DFT results

Sc3Ga2 in P4/mbm was studied in r2SCAN, where its calculated Eg equals 0.0 eV.
Ge3SiC4 in Pm was studied in r2SCAN, where its calculated Eg equals 0.0 eV.
Within LDA, CaLaPdZn2 in C2 is found to have a calculated Eg of 0.0 eV.
Sr2VSbO6 in Cmc2_1 was studied in r2SCAN, where its calculated Eg equals 3.0 eV.
antifluorite Li2Po was studied in DSH, where its calculated Eg equals 3.3 eV.
Tl5NbS4Cl2 in Amm2 was studied in r²SCAN+rVV10, where its calculated Eg equals 2.0 eV.
LaBi3O6 in Cmcm was studied in r²SCAN+rVV10, where its calculated Eg equals 2.0 eV.
ReSeS in P-1 was studied in HSE06, where its calculated Eg equals 1.6 eV. Experimentally, ReSeS (alloy, P-1) has an optical gap of 1.39 eV (exciton peak in optical absorption).
Cs2RbH3 in P-3m1 was studied in HSE06, where its calculated Eg equals 3.3 eV.
Within r2SCAN, TiFeRuGe in F-43m is found to have a calculated Eg of 0.4 eV.
Within HSE06, C4H12Si in Pnma is found to have a calculated Eg of 7.2 eV.
W3O8 in Cmmm was studied in HSE06, where its calculated Eg equals 0.0 eV.
Within HSE06, SrCaCuSe3 in Cmcm is found to have a calculated Eg of 0.0 eV.
SnGeTe2 in R-3m was studied in LC-ωPBE, where its calculated Eg equals 4.1 eV.
Within HSE06, Rb2Y2TeS3 in P3m1 is found to have a calculated Eg of 1.7 eV.
Within r2SCAN, PtAlO2 in R-3m is found to have a calculated Eg of 0.0 eV.
La3YS6 in R-3 was studied in HSE06, where its calculated Eg equals 3.7 eV.
Within HSE06, Rb2TbErSe4 in P2/m (remark: 4f levels left out) is found to have a calculated Eg of 2.7 eV.
Within HSE06, Tl3Pu2Br8 in C2/m is found to have a calculated Eg of 0.0 eV.
RbNaMnI4 in P2_1/m was studied in r²SCAN+U+rVV10, where its calculated Eg equals 3.6 eV.
NaPd2S3 in P-3m1 was studied in HSE06, where its calculated Eg equals 1.4 eV.
Ni2FeSe4 in C2/m was studied in HSE06, where its calculated Eg equals 0.0 eV. In the lab, it shows a band gap of 0 eV (metallic, no gap).
Within r2SCAN, La5Pd2Au2 in Cmce is found to have a calculated Eg of 0.0 eV.
Ag2Zn9In in R-3m was studied in r2SCAN, where its calculated Eg equals 0.0 eV.